Simulation summary

Q: What does r²SCAN+rVV10 give for C16H12CdN10S2 (P-1)?
A: The single-crystal elastic constant C11 is 28.4 GPa, the single-crystal elastic constant C12 is 12.5 GPa, the single-crystal elastic constant C13 is 11.5 GPa, the single-crystal elastic constant C22 is 21.8 GPa, the single-crystal elastic constant C23 is 14.6 GPa and the single-crystal elastic constant C33 is 24.7 GPa.

Task: estimate the r²SCAN+U result for CuAgPO4 (Pbca).
Answer: Ag-site V_zz 6.92 ×10²¹ V/m², asymmetry parameter of the electric field gradient at Ag 0.71, Cu-site V_zz 20.1 ×10²¹ V/m², asymmetry parameter of the electric field gradient at Cu 0.49, Cu quadrupolar coupling magnitude 107 MHz and highest NQR transition frequency for Cu 55.7 MHz

Q: What does DFT-r2SCAN give for IrFe6Ge (P4/mmm)?
A: The shear modulus G is 64.5 GPa, the Young's modulus of elasticity is 171 GPa, the Poisson's ratio ν is 0.33, the mass per unit volume is 9.91 g/cm3, the bulk modulus −V(∂P/∂V) is 165 GPa and the universal anisotropy index (5G_V/G_R + K_V/K_R − 6) is 2.4.

Q: What does DFT-PBEsol give for BaAl2S4 (barium aluminum sulfide) (I422)?
A: The formation energy is -1.50 eV per atom.

Q: What does DFT-r2SCAN give for Ir3Ti2Sc (P4/mmm)?
A: The free-carrier plasma energy without interband screening is 3.94 eV, the unscreened plasma energy (minimum over polarisation directions) is 3.55 eV, the lowest plasmon energy ħω_pl is 12.46 eV, the percentage of solar radiation absorbed by an opaque slab is 44 %, the visible light transmittance of a 10 nm film is 15 % and the width of the hyperbolic region is 0.00 eV.

In experiments on Sb2S3 (Pnma), the band gap is 1.7 eV (orthorhombic, 300 K).
Q: What does MS2 give for stibnite antimony(III) sulfide?
A: The theoretical energy gap is 1.47 eV.

As measured, Ca4Al6O13 (I-43m) has a volume of 15.12 Å³/atom (diffraction).
Task: estimate the DFT-r2SCAN result for Ca4Al6O13 (C4A3) (I-43m).
Answer: V/N 14.8 Å³/atom

Q: What does r²SCAN+rVV10 give for MnZn4Te5 (Cm)?
A: The single-crystal elastic constant C11 is 88.1 GPa, the single-crystal elastic constant C12 is 27.5 GPa, the single-crystal elastic constant C13 is 35.1 GPa, the single-crystal elastic constant C22 is 83.1 GPa, the single-crystal elastic constant C23 is 37.5 GPa and the single-crystal elastic constant C33 is 79.0 GPa.

Task: estimate the r²SCAN+rVV10 shifted to the HSE06 gap result for BeCu2GeTe4 (I-4).
Answer: theoretical energy difference ΔE (absorption onset minus band gap) 0.40 eV, photon energy at which the direct absorption coefficient reaches 10 μm⁻¹ 1.55 eV, direct absorption coefficient at 589 nm 34 per μm and ideal solar cell efficiency η (thickness L = 0.5 μm, direct absorption) 16.3 %

Task: estimate the DFT-PBEsol result for FeMoTa2 (P4/mmm).
Answer: B_0 240 GPa

Q: What does DFT-r2SCAN give for NbSc2 (C2/m)?
A: The imaginary part of the dielectric constant due to interband transitions at 0.5 eV is 53, the imaginary part of the dielectric constant due to interband transitions at 0.75 eV is 41, the imaginary part of the dielectric constant due to interband transitions at 1 eV is 38, the imaginary part of the dielectric constant due to interband transitions at 1.25 eV is 34, the imaginary part of the dielectric constant due to interband transitions at 1.5 eV is 33 and the imaginary part of the dielectric constant due to interband transitions at 2 eV is 29.

Q: What does r²SCAN+rVV10 give for La3As2Te (Immm)?
A: The La 5d orbital occupancy per atom is 2.0, the La 4f orbital occupancy per atom is 0.2, the occupied La 4f band centre relative to E_F is -2.20 eV, the As 4s orbital occupancy per atom is 1.5, the occupied As 4s band centre relative to E_F is -10.44 eV and the As 4p orbital occupancy per atom is 3.8.

Q: What does HSE06+SOC give for the interface of GaSb with Zn0.3125Cd0.6875Se0.9375Te0.0625 (substrate: InAs(110))?
A: The valence band offset E_v(GaSb) − E_v(Zn0.3125Cd0.6875Se0.9375Te0.0625) is 1.39 eV, the theoretical band gap of GaSb is 0.619 eV and the theoretical band gap of Zn0.3125Cd0.6875Se0.9375Te0.0625 is 1.37 eV.

Task: estimate the DFT-r2SCAN result for EuRa2SbO6 (Fm-3m).
Answer: energy above the hull (EAH) 0.0 meV atom⁻¹, energy of cohesion 5.15 eV per atom and mass per unit volume 8.59 g/cm3

Q: What does r²SCAN+rVV10 and r²SCAN give for GaAgSiSe4 (I-4)?
A: The dimensionless Fröhlich coupling strength for electrons is 0.412, the polaron binding energy for electrons is 12 meV, the polaron mass for electrons is 0.24 mₑ, the valence-band Fröhlich constant is 0.854, the polaronic binding energy of a hole is 25 meV and the m_pol (holes) is 1.1 mₑ.

Task: estimate the r²SCAN+SOC result for MgBiTeO6 (P-31c) (remark: The undoped crystal's own electrons and holes change the coefficient by 10 μV/K or more up to 10²¹ per cm³ at 300 K, up to 10²¹ at 600 K and up to 10²¹ at 900 K, and the second set's often at heavier doping and lower temperature too. Those values hang on the overlap, and on giving electrons and holes the same relaxation time. r2SCAN can close a real gap. HSE06 gives these bands no gap).
Answer: intrinsic σ/τ at room temperature 98 ×10¹⁸ per Ω m s, intrinsic σ/τ at 600 K 110 ×10¹⁸ per Ω m s and intrinsic σ/τ at 900 K 120 ×10¹⁸ per Ω m s

Q: What does r²SCAN+SOC give for free carriers (electrons) in AlSrSiN3 (P21)?
A: The thermopower S with 1e+18 carriers/cm³ at room temperature is -569 uV/K, the thermopower S with 1e+19 carriers/cm³ at room temperature is -375 uV/K, the thermopower S with 1e+20 carriers/cm³ at room temperature is -209 uV/K and the thermopower S with 1e+21 carriers/cm³ at room temperature is -91 uV/K.

Q: What does DFT-r2SCAN give for ZnZr4As (P4/mcc)?
A: The Zr 4d partial density of states at the Fermi level per eV per Zr atom is 0.92, the Zn 3d partial density of states at the Fermi level per eV per Zn atom is 0.027, the As 4s partial density of states at the Fermi level per eV per As atom is 0.016 and the As 4p partial density of states at the Fermi level per eV per As atom is 0.10.

Task: estimate the DFT-r2SCAN result for a VTiLa2N5(010) slab (Cmc21) (half a layer of N termination above N, from the bulk band edges).
Answer: CBM depth below vacuum 4.27 eV

Task: estimate the r²SCAN+U result for quadruple perovskite Fe4Cu3ErO12 (remark: 4f levels left out).
Answer: energy above the hull (EAH) 56 meV atom⁻¹, mass per unit volume 6.45 g/cm3 and net magnetic moment excluding 4f moments 0.00 μB per formula unit

Task: estimate the PBEsol+DMFT at 600 K, paramagnetic result for Cr3Al3Li4Sb2O16 (Cm).
Answer: maximum root-mean-square z component of the instantaneous local moment in DMFT 3.08 μB, largest long-lived local moment along one axis in paramagnetic DMFT 2.94 μB and paramagnetic DFT+DMFT gap 2.93 eV

Q: What does DFT-r2SCAN give for AuCo8Hf3 (P3m1)?
A: The mass per unit volume is 12.4 g/cm3.

Q: What does DFT-r2SCAN give for LiNb2O5 (Cmcm) (slab: large) (remark: −1.51 eV on another face)?
A: The r²SCAN adsorption energy of N2 is -1.86 eV.

Task: estimate the DFT-r2SCAN result for Hf6C2N5 (R-3m) (treated as non-magnetic).
Answer: mass per unit volume 12.27 g/cm3, energy of cohesion 7.58 eV per atom and D(E_F) 0.101 per eV per atom

Q: What does DFT-PBEsol give for the (100) surface of Rh5Ge3 (Pbam) (5.4 Å film)?
A: The workfunction is 4.64 eV.

Task: estimate the r²SCAN+rVV10 result for PuCeNa2Se4 (P2/m).
Answer: V/N 26.9 Å³/atom

Q: What does DFT-r2SCAN give for In7Ir2La (I4/mmm)?
A: The imaginary part of the dielectric constant due to interband transitions at 3 eV is 11 and the imaginary part of the dielectric constant due to interband transitions at 5 eV is 7.2.

Q: What does DFT-r2SCAN give for K7SrLu2B15O30 (R32)?
A: The B_0 is 53 GPa.

Q: What does vdW-DF3-opt1 give for 1T-titanium(IV) selenide (P-3m1) (under uniaxial strain of -2.4% in the [1-100] direction)?
A: The DOS within ~0.2 eV of E_F is 0.333 states/eV per atom, the mean Fermi velocity ⟨v_F⟩ is 4.084 10⁵ m/s, the strain energy is 4.165 meV atom⁻¹ and the uniaxial stress (tension positive) is -2.557 GPa.

Task: estimate the DFT-r2SCAN result for Ti4N3 (R-3m).
Answer: phonon-limited resistivity at room temperature along the most conductive direction (r2SCAN, with any spin-orbit correction) 31.12 μΩ-cm

Q: What does r²SCAN+rVV10 give for a PbNaRbO3(110) slab (P21/m)?
A: The specific surface energy is 0.65 J m-2.

Task: estimate the r²SCAN+rVV10 result for HfGeTe4 (Cmc21) (for T = 300 K).
Answer: cubic-to-harmonic force ratio in percent at classical thermal displacements 18, percentage contribution of four-phonon processes to the scattering of heat-carrying phonons 4 and percentage of lattice thermal conductivity from wave-like tunnelling 1